lanthanum lutetium aluminum oxide (LaLuAl₂O₆) (R32) by HSE06 => calculated band gap 6.66 eV
rock-salt calcium sulfide (Fm3̄m), 4 GPa by PBEsol => calculated band gap 2.00 eV; vs experimental value: CaS (Fm-3m) at ambient pressure: band gap 4.41 eV
cadmium tin telluride (CdSn₄Te₅) (P3m1), start: r²SCAN by GW (G0W0@r2SCAN) => calculated band gap 0.88 eV
lead aluminum gallium oxide (Pb₂AlGa₃O₈) (P1) by r2SCAN => calculated band gap 4.02 eV
ZnTe (F-43m), +0.5% biaxial strain in the (001) plane by PBE0 => calculated band gap 2.85 eV; vs experimental value: unstrained ZnTe (zinc blende, F-43m): band gap 2.25 eV
rutile (titanium dioxide) by HSE03 => calculated band gap 3.14 eV; vs experimental value: band gap 3.0 eV (rutile, bulk)
hexagonal gallium nitride, in the AlN lattice by AM05 => calculated band gap 2.55 eV; vs experimental value: unstrained GaN (wurtzite, P63mc): band gap 3.42 eV (300 K)
titanium aluminum germanide (TiAl₂Ge) (I4/mmm) by r2SCAN => calculated band gap 0.00 eV
orthorhombic arsenic, two-dimensional crystal, layer number N = 1 by PBE+D3(BJ) => calculated band gap 0.31 eV; vs experimental value: bulk As (Cmce): band gap 0.29 eV (quoted from a scanning tunnelling study)
Ba₂PbB₆O₁₂ (R3̄) by HSE06 => calculated band gap 5.35 eV
HfMoN2 (P-6m2) by LDA => calculated band gap 0.00 eV
rhombohedral perovskite lanthanum gallate by SCAN => calculated band gap 4.28 eV; vs experimental value: LaGaO3 (Pnma): band gap 4.4 eV
Cu₃NbSe₂S₂ (Cmm2) by DD-r2SCANH with spin-orbit coupling => calculated band gap 2.48 eV
InAlPSb (Pmm2) by r2SCAN => calculated band gap 0.61 eV
ordered Mg₀.₈Zn₀.₂O (I4/m) by HSE06 => calculated band gap 5.21 eV
beryllium aluminum chromium oxide (Be₂AlCrO₅) (Cc) by PBE => calculated band gap 1.78 eV
cubic perovskite KPaO₃ by HSE06 => calculated band gap 5.03 eV
Cu₃SBr (Fmm2) by r2SCAN => calculated band gap 0.68 eV
rubidium silver fluoride (RbAgF₂) (Cmcm) by DD-r2SCANH with spin-orbit coupling => calculated band gap 4.38 eV
TlTbP2Se6 (P21) by HSE06+D3 (remark: 4f levels left out) => calculated band gap 1.96 eV
zabuyelite (Li2CO3) (C2/c) by HSE06 => calculated band gap 7.20 eV; vs experimental value: optical gap 7.5 eV (roughly, between 7.1 and 7.6 eV by the onset's assumed shape, at 295 K, by reflection electron energy loss spectroscopy)
berndtite (tin disulfide) (P3̄m1) by LDA => calculated band gap 1.01 eV; vs experimental value: band gap 2.28 eV (single crystal, 300 K, indirect, XPS and IPES)
Ru₂MoNi intermetallic (P6̄m2) by WC => calculated band gap 0.00 eV
Sr2CaCl6 (P-62m) by HSE06 => calculated band gap 5.89 eV
ordered Ga₀.₅Al₀.₅N (P4/mmm) by GW (G0W0@PBE) => calculated band gap 1.72 eV
GeBrF3 (I4mm) by HSE06 => calculated band gap 2.79 eV
BeZn₂S₂Se (P3m1), (0001) biaxial strain, ε = -1.5% by rSCAN => calculated band gap 2.49 eV
lanthanum nickel vanadium oxide (La₂NiVO₆) (R3̄) by r2SCAN+U => calculated band gap 1.16 eV
CuAu-I Al₀.₅Ga₀.₅As by GW (G0W0@PBEsol) => calculated band gap 1.53 eV
potassium silver tin selenide (K₂Ag₂SnSe₄) (P2/c) by HSE06 => calculated band gap 1.79 eV; vs experimental value: K2Ag2SnSe4 (monoclinic): band gap 1.8 eV (single crystal)
RbBaBO₃ (C2/m) by DD-r2SCANH with spin-orbit coupling => calculated band gap 6.60 eV
potassium palladium sulfide (KPdS₂) (C2/m), start: r²SCAN by GW (G0W0@r2SCAN) => calculated band gap 2.15 eV